r2SCAN predicts that NiTi₃ [Cmcm] has an E_f of -0.15 eV atom⁻¹.

r2SCAN gives HfSn₂GeP₄ [Cm] an E_f of -0.10 eV atom⁻¹.

r2SCAN gives Al₆PdCa₂ [P-3m1] an E_f of -0.41 eV atom⁻¹.

rev-vdW-DF2 gives Al₂Pt₂LaMg [P-3m1] an E_f of -0.93 eV atom⁻¹.

PET-OMat-S (machine-learned potential) gives Na₃Ba₃Sb₂Bi [P-62m] an E_f of -0.82 eV atom⁻¹.

r2SCAN gives Ru₂SmCP [Cmcm] an E_f of -0.78 eV atom⁻¹.

r2SCAN predicts that AuNi₂Y₂ [P4/mbm] has an E_f of -0.55 eV atom⁻¹.

r²SCAN+rVV10 predicts that Rb₂GeSe₃ [C2/m] has an E_f of -1.03 eV atom⁻¹.

r2SCAN gives FeNi6Ag [P4/mmm] an E_f of 0.07 eV atom⁻¹.

LDA gives ZnCdMgTe₃ [R3m] an E_f of -0.43 eV atom⁻¹.

r2SCAN predicts that Ho5Ir2 [C2/c] has an E_f of -0.76 eV atom⁻¹.

r²SCAN+rVV10 predicts that In₂Cu₂Te₃S [C2] has an E_f of -0.39 eV atom⁻¹.

r2SCAN predicts that Ga₂Co₄FeV [R-3m] has an E_f of -0.28 eV atom⁻¹.

revPBE+D3 gives B2 AgY an E_f of -0.30 eV atom⁻¹. When it is measured, the formation enthalpy is -53.6 kJ/mol.

PBEsol gives antimony(III) phosphate [Cmcm] an E_f of -1.91 eV atom⁻¹.

r2SCAN gives AgNa₄F₅ [Immm] an E_f of -2.58 eV atom⁻¹.